Calculated properties

compound & space group & system & functional & result & expt. \\
\hline
TiVIr$_{6}$ & P$\bar{6}$m2, #187 & at 10 GPa & r2SCAN & unit-cell parameter a 5.393 Å; lattice constant c 4.334 Å; crystal density 19.04 g/cc; mean NN distance 2.666 Å; min. V–1NN distance 2.663 Å; largest V–ligand distance in the first coordination shell 2.697 Å & - \\
Co2AgCu2 & P3m1 & - & PBEsol & unit-cell parameter a 2.584 Å; lattice constant c 21.01 Å & - \\
Rb$_{2}$KCu$_{3}$As$_{2}$ & R$\bar{3}$m, #166 & - & HSE06 & unit-cell parameter a 6.035 Å; lattice constant c 20.74 Å; crystal density 4.192 g/cc; mean NN distance 2.811 Å; mean As–neighbor distance (3 nearest neighbors) 2.350 Å & - \\
A15 Nb$_{3}$Ir & - & - & r2SCAN & unit-cell parameter a 5.147 Å; crystal density 11.47 g/cc; mean NN distance 2.649 Å; mean Ir–neighbor distance (12 nearest neighbors) 2.877 Å & a = 5.133 Å (A15), density = 11.52 g/cm³ \\
InAl$_{3}$B$_{4}$As$_{8}$ & Cm, #8 & - & r2SCAN & unit-cell parameter a 6.462 Å; cell parameter along the b axis 3.731 Å; lattice constant c 25.12 Å & - \\
rock-salt vanadium monoxide & Fm$\bar{3}$m, #225 & - & AM05 & unit-cell parameter a 4.177 Å & a = 4.063 Å (rock salt, nominal composition, highly nonstoichiometric oxide) \\
MgLa$_{4}$Ag$_{2}$Zn & R$\bar{3}$m, #166 & - & r2SCAN & unit-cell parameter a 5.439 Å; lattice constant c 26.53 Å; crystal density 6.310 g/cc; mean NN distance 3.205 Å; min. Mg–1NN distance 3.404 Å; largest Mg–ligand distance in the first coordination shell 3.674 Å & - \\
AgBiF$_{4}$ & Pmn2$_{1}$, #31 & - & PBEsol & unit-cell parameter a 3.682 Å; cell parameter along the b axis 6.416 Å; lattice constant c 7.195 Å; crystal density 7.675 g/cc; mean NN distance 2.347 Å & - \\
NiCo$_{2}$SiGe & P$\bar{6}$m2, #187 & - & r2SCAN & unit-cell parameter a 3.753 Å; lattice constant c 4.920 Å; crystal density 7.670 g/cc; mean NN distance 2.333 Å; min. Ge–1NN distance 2.460 Å; largest Ge–ligand distance in the first coordination shell 2.486 Å & - \\
Cs$_{2}$Hg$_{6}$S$_{7}$ & P4$_{2}$nm, #102 & - & vdW-DF-cx & unit-cell parameter a 13.988 Å; lattice constant c 4.168 Å & a = 13.958, c = 4.159 Å (tetragonal) \\
γ-germanium nitride & Fd$\bar{3}$m, #227 & - & r2SCAN0 & unit-cell parameter a 8.143 Å & a = 8.213 Å (powder, X-ray diffraction) \\
NdVO4 & I41/amd & - & rVV10 & unit-cell parameter a 7.408 Å; lattice constant c 6.511 Å & a = 7.31, c = 6.42 Å (ZrSiO4 type) \\